Simulation summary

[DFT-HSE06] GaSF [P3m1]: calculated Eg^dir = 4.56 eV, calculated Eg (with SOC) = 4.55 eV
[DFT-HSE06] silver copper sulfide [Pnma]: calculated Eg^dir = 1.22 eV, calculated Eg (with SOC) = 1.22 eV; vs measured: AgCuS (room-temperature orthorhombic (beta), Cmc21): band gap = 0.9 eV (optical diffuse reflectance), band gap = 1.25 eV (powder, 300 K, diffuse reflectance)
[DFT-HSE06] RbSrVBr6 [P-31c]: calculated Eg^dir = 2.90 eV
[DFT-HSE06] CuSrO2I [Cmcm]: calculated Eg^dir = 0.96 eV, calculated Eg (with SOC) = 0.86 eV, calculated lowest direct energy gap with spin–orbit effects = 0.91 eV
[DFT-HSE06] lithium barium tungsten nitride LiBa4W2N7 [P2/c]: calculated Eg^dir = 3.10 eV, calculated Eg (with SOC) = 3.01 eV, calculated lowest direct energy gap with spin–orbit effects = 3.08 eV
[DFT-HSE06] Cd2GeBr6 [P-31m]: calculated Eg^dir = 3.87 eV, calculated Eg (with SOC) = 3.27 eV
[DFT-HSE06] potassium selenocyanate [P2_1/c]: calculated Eg^dir = 4.95 eV, calculated Eg (with SOC) = 4.91 eV
[r2SCANh] rhenium aluminum germanide ReAlGe [I4mm]: calculated Eg^dir = 1.19 eV, calculated Eg (with SOC) = 0.51 eV, density = 11.22 g cm⁻³, signed distance to the hull of all other phases (positive above) = -52 meV/atom
[DFT-HSE06] sodium samarium dysprosium selenide Na3Sm2DySe6 [C2/m] (remark: 4f levels left out): calculated Eg^dir = 3.02 eV
[DD-RSH-CAM with spin-orbit coupling] lead sesquioxide [P2_1/c], single point on the r2SCAN geometry: calculated Eg^dir = 2.59 eV
[DFT-HSE06] yttrium indium sulfide Y3InS6 [R3]: calculated Eg^dir = 3.08 eV
[GW (G0W0@r2SCAN)] Pb7Cl2F12 [P-6]: calculated Eg^dir = 6.62 eV, QP weight at the VBM = 0.79, renormalisation factor Z at the conduction-band minimum = 0.84, calculated Eg (with SOC) = 6.15 eV, calculated lowest direct energy gap with spin–orbit effects = 6.18 eV
[DFT-HSE06] NaCa2PuO6 [P21/c]: calculated Eg^dir = 3.40 eV
[DFT-HSE06] calcium metagermanate [R-3]: calculated Eg^dir = 6.15 eV, calculated Eg (with SOC) = 5.78 eV
[DFT-HSE06] Ba6AsP2N [P2_1/c]: calculated Eg^dir = 1.25 eV, calculated Eg (with SOC) = 1.24 eV
[DFT-HSE06] C16H18Cl2N4 [P-1]: calculated Eg^dir = 4.36 eV, calculated Eg (with SOC) = 4.20 eV